Simulation summary

r²SCAN gives AgCuAl2 [P3m1] a mean atomic volume of 15 Å³/atom.

r²SCAN gives Li9Mn4Ti3O16 [R3, No. 146] a mean atomic volume of 9 Å³/atom.

r²SCAN predicts that orthorhombic barium difluoride has a mean atomic volume of 18 Å³/atom. Measurements on BaF2 (Fm-3m) find a volume of 19.86 Å³/atom (diffraction).

GGA-PBE gives Rb2Mn3Cl12 [P-4, No. 81] a mean atomic volume of 29 Å³/atom.

r2SCAN+rVV10 predicts that rubidium germanium tribromide (RbGeBr3) [P4/mbm, No. 127] has a mean atomic volume of 32 Å³/atom. When RbGeBr3 (Pna21) is measured, the volume is 34.80 Å³/atom (diffraction).

r²SCAN gives NaTaN2 [R-3m, No. 166] (-0.8% isotropic strain within the (11-20) plane) a mean atomic volume of 12 Å³/atom.

r2SCAN+U predicts that SrCaVO4 [P4/nmm, No. 129] has a mean atomic volume of 13 Å³/atom.

r2SCANh predicts that K4Ti3S14 [C2/c, No. 15] has a mean atomic volume of 24 Å³/atom.

r²SCAN predicts that Li2PbTeO6 [R3, No. 146] has a mean atomic volume of 11 Å³/atom.

r²SCAN predicts that NbWMo2 [Fm-3m] has a mean atomic volume of 16 Å³/atom.

HSE06 predicts that RbSrAs [F-43m, No. 216] has a mean atomic volume of 39 Å³/atom.

r2SCAN+rVV10 predicts that calcium carbodiimide (CaCN2) [R-3m, No. 166] has a mean atomic volume of 14 Å³/atom. Measurements on it find a volume of 14.54 Å³/atom (diffraction).

GGA-PBEsol predicts that zinc blende aluminum monophosphide (under 6 GPa pressure) has a mean atomic volume of 19 Å³/atom.

r²SCAN gives La5Mg2Be4Si6 [Pmmm, No. 47] a mean atomic volume of 21 Å³/atom.

SevenNet-0 (machine-learned potential) gives TaNbAsP [Cm, No. 8] (superlattice with a 1 + 1 repeat) a mean atomic volume of 17 Å³/atom.

r2SCAN+rVV10 predicts that NaAlTe2 [Pna2_1, No. 33] has a mean atomic volume of 32 Å³/atom.

LDA gives SrAg2Si2 [I4/mmm, No. 139] a mean atomic volume of 19 Å³/atom. As measured, it has a volume of 20.11 Å³/atom (diffraction).

r2SCAN+D4 gives selenium(IV) oxide (Se2O4) [P-1, No. 2] a mean atomic volume of 15 Å³/atom. Experimentally, Se2O4 (P42/mbc) has a volume of 14.58 Å³/atom (139 K, diffraction).

PET-OMat-S (machine-learned potential) predicts that AlBAs2 [R3m, No. 160] (under 10 GPa pressure) has a mean atomic volume of 17 Å³/atom.

GGA-PBEsol predicts that magnesium telluride (MgTe) [Cmc2_1, No. 36] (remark: doubtful) has a mean atomic volume of 33 Å³/atom. Experiment gives MgTe (P63mc) a volume of 33.00 Å³/atom (diffraction).

r²SCAN predicts that ReMnRu [Amm2] has a mean atomic volume of 14 Å³/atom.

GGA-PBEsol predicts that hcp elemental magnesium [P6_3/mmc, No. 194] has a mean atomic volume of 23 Å³/atom. In the lab, it shows a volume of 23.24 Å³/atom (diffraction).

r2SCAN+rVV10 predicts that NaGaTeSe [Cc, No. 9] has a mean atomic volume of 29 Å³/atom.

r²SCAN predicts that UTa5Ga4 [P4/m, No. 83] has a mean atomic volume of 17 Å³/atom.

r²SCAN predicts that barium lead oxide (BaPbO3) [R3m, No. 160] has a mean atomic volume of 16 Å³/atom. When BaPbO3 (C2/m) is measured, the volume is 15.47 Å³/atom (diffraction).

r²SCAN gives BaSi2S5 [R-3c, No. 167] a mean atomic volume of 25 Å³/atom.

r2SCAN+rVV10 gives Ba2ZnBr2Cl4 [I4/mmm, No. 139] a mean atomic volume of 27 Å³/atom.

r²SCAN gives KLi6TaO6 [R-3m, No. 166] a mean atomic volume of 10 Å³/atom.

PET-MAD-S 1.6 (machine-learned potential) gives zinc blende boron monoarsenide (-2.25% [110] uniaxial strain) a mean atomic volume of 13 Å³/atom. When unstrained BAs (F-43m) is measured, the volume is 13.63 Å³/atom (diffraction).

GGA-PBE predicts that Cu2SnS4 [R-3m] has a mean atomic volume of 20 Å³/atom.

r²SCAN gives YbPtGe [Pnma, No. 62] a mean atomic volume of 19 Å³/atom.

PET-MAD-S 1.6 (machine-learned potential) predicts that Nb3Sb [Pm-3n, No. 223] has a mean atomic volume of 19 Å³/atom. In experiments on Nb3Sb (Pm-3n), the volume is 18.24 Å³/atom (diffraction).